DFT results

Crystal & Symmetry & System & Functional & Result & experimental value \\
\hline
K2NiF4-type distrontium ruthenate & - & - & LAK & effective isotropic shear modulus μ 75.0 GPa; Young's modulus of a randomly oriented polycrystal 191 GPa; orientation-averaged Poisson's ratio 0.275; c$_{11}$ 286 GPa; c$_{12}$ 64.8 GPa; c$_{13}$ 83.0 GPa & shear modulus = 66.8 GPa (a Voigt average, at room temperature, from the elastic constants, on a single crystal), C11 = 235 GPa (single crystal, 4 K, pulse-echo ultrasound), C12 = 128 GPa (single crystal, 4 K, pulse-echo ultrasound), C13 = 85 GPa (tetragonal layered perovskite, single crystal, 4 K, resonant ultrasound spectroscopy) \\
NbIrCo$_{2}$ & P4/mmm, #123 & +0.8% biaxial strain in the (110) plane & HSEsol & lowest Γ-point phonon frequency excluding acoustic modes (imaginary reported as negative) 155.8 cm-1 & - \\